Simulation summary

calcium disulfide (No. 71)
functional: r2SCAN+D3(BJ)
volume per atom: 23.1 Å³ per atom

niobium telluride (Nb₃Te₂) (No. 139)
functional: r2SCAN+rVV10
volume per atom: 22.6 Å³ per atom

cobalt ruthenium aluminum germanide (Co₃Ru₃Al₅Ge) (No. 35)
functional: MACE-MPA-0 (machine-learned potential)
volume per atom: 12.7 Å³ per atom

cesium indium vanadium bromide (Cs₂InVBr₆) (No. 225)
functional: r2SCAN+U+rVV10
volume per atom: 34.8 Å³ per atom

Ba5ScTi4O15 (Cm)
functional: DFT-r2SCAN
volume per atom: 13.3 Å³ per atom

InSbSeTe2 (C2/m), +2% uniaxial strain along [010]
functional: rVV10
volume per atom: 31.7 Å³ per atom

cesium gold iodide (Cs₃AuI₂) (No. 139)
functional: r2SCAN-L
volume per atom: 55.3 Å³ per atom

Pb7Bi3O2 (I4/mmm)
functional: HSE03
volume per atom: 28.3 Å³ per atom

TiP-type zirconium monophosphide
functional: SCAN
volume per atom: 18.6 Å³ per atom
measured: ZrP (Fm-3m): volume 18.30 Å³/atom (diffraction)

lithium scandium hafnium nitride (Li₂Sc₂Hf₅N₈) (No. 164)
functional: DFT-r2SCAN
volume per atom: 11.0 Å³ per atom

C10H8Br2CuI2N2 (C2/c)
functional: r2SCAN+rVV10
volume per atom: 14.6 Å³ per atom

ordered Ge₀.₅Sn₀.₅O₂ (No. 5), at 5 GPa
functional: DFT-PBEsol
volume per atom: 13.7 Å³ per atom

Sc5IrPt2 (Pbam)
functional: DFT-r2SCAN
volume per atom: 19.4 Å³ per atom

CuInGe₂O₆ (No. 146)
functional: MACE-MPA-0 (machine-learned potential)
volume per atom: 11.2 Å³ per atom

ZnSb₂S (No. 160)
functional: rVV10
volume per atom: 28.6 Å³ per atom

ordered CdSe₀.₅S₀.₅ (No. 115), 1 + 1 superlattice
functional: AM05
volume per atom: 26.8 Å³ per atom